Computed values

crystal, space group, system, theory, remark, result, lab value
trigonal LuBr₂, P-3m1, -, "r²SCAN+rVV10, from the optical spectrum", -, plasma energy of the free electrons 3.95 eV, -
hexagonal MoSSe, P6₃mc, "two-dimensional (2D) nanosheet, 1-layer", PET-MAD-S 1.6+D3(BJ) (machine-learned potential), -, cleavage energy 0.5 J/m², -
ScAgGe, F-43m, -, r²SCAN+rVV10, -, volume 20 Å³ per atom, -
tetragonal SrPd₂Si₂, I4/mmm, -, PBEsol, -, bulk modulus 103 GPa, -
tetragonal RbTlI₃Br, I4mm, -, r²SCAN, without LO-TO splitting, top optical phonon 167 cm⁻¹, -
tetragonal NbMo₂Ge, P4₂/mmc, -, r²SCAN, -, calculated band gap 0.0 eV, -
rhombohedral BaPb(BO₃)₂, R-3, -, "r²SCAN, Reuss's bound at 300 K", -, Reuss bulk modulus at 300 K by r2SCAN 89 GPa, -
tetragonal PdCu₂Zn, P4/mmm, -, r²SCAN, -, energy of formation -0.3 eV per atom, -
tetragonal KCr₂OF₅, P4/mmm, transition: Néel, r²SCAN, -, energy of disordered spins above the order 73 meV per spin; share of their size that disordered spins keep 101 %; change of pressure as the spins disorder 0.6 GPa, -
hexagonal MgB, P6₃/mmc, -, r²SCAN, -, shear modulus 65 GPa; Young's modulus 159 GPa, -
delafossite CuGaO2, R-3m, -, BLYP, -, bulk modulus 132 GPa, "bulk modulus 202 GPa (delafossite, powder)"
Heusler MgNi2In, Fm-3m, -, r²SCAN, -, density of states within about 0.2 eV of the Fermi level 0.590 states/eV per atom; mean Fermi velocity 5.683 10⁵ m/s, -
rhombohedral Sb₂Te₃, R-3m, "two-dimensional (2D) nanosheet, 2 monolayers", PBE+D3(BJ), -, cleavage energy 0.5 J/m², -
K2PdPb, Fm-3m, -, r²SCAN, -, volume 32 Å³ per atom, -
zinc-blende AlP, F-43m, +1.5% biaxial strain in the (001) plane, GFN1-xTB (tight binding), -, "energy relative to the unstrained cell 2.906 meV/atom; mean in-plane stress, positive in tension 1.399 GPa", -
SnGe3AsS2Cl, Pm, "sheet, 2 layers", rev-vdW-DF2, -, cleavage energy 0.4 J/m², -
Na2CaHg3Tl3, P63/mcm, -, r²SCAN, -, net moment 0.0 μB per atom, -
tetragonal Sr₂ZnN₂, I4/mmm, "biaxial ε∥ = +2.25%, (001) plane", vdW-DF-C09, -, calculated smallest direct gap 0.745 eV, -
trigonal RuTi₂C₂N, P-3m1, -, PET-OMat-S (machine-learned potential), without LO-TO splitting, top optical phonon 670 cm⁻¹, -
tetragonal NaPtH₂, P4/mmm, -, r²SCAN, -, density 8.21 g/cm³; energy above competing phases 101 meV/atom; cohesive energy 3.19 eV/atom; states at Fermi level 0.11 per eV per atom, -
monoclinic Hg₃Te₂Se, C2, -, r²SCAN, -, energy of formation -0.2 eV per atom, -
monoclinic Lu₂Hf₄O₁₁, Cm, -, HSE06, -, calculated least direct gap 6.28 eV; density 10.22 g/cm³; energy above competing phases 4 meV/atom, -
cubic LiPd, Fd-3m, -, r²SCAN, -, energy of formation -0.3 eV per atom, -
PtCu, P63/mmc, -, PET-OMAD-S (machine-learned potential), -, energy of formation 0.4 eV per atom, -